Calculated properties

| Crystal | Space group | Functional | Volume per atom [Å³/atom] | observed |
|---|---|---|---|---|
| ZrNbMoN5 | P-1 | DFT-r2SCAN | 13 | - |
| Sc2O3 | C2/m | DFT (LDA) | 12 | Sc2O3 (Ia-3): volume 11.89 Å³/atom (296 K, diffraction) |
| Sn3AuPd5 | P63/mcm | DFT-r2SCAN | 17 | - |
| NaAlSiTeSe3 | P1 | r2SCAN+rVV10 | 28 | - |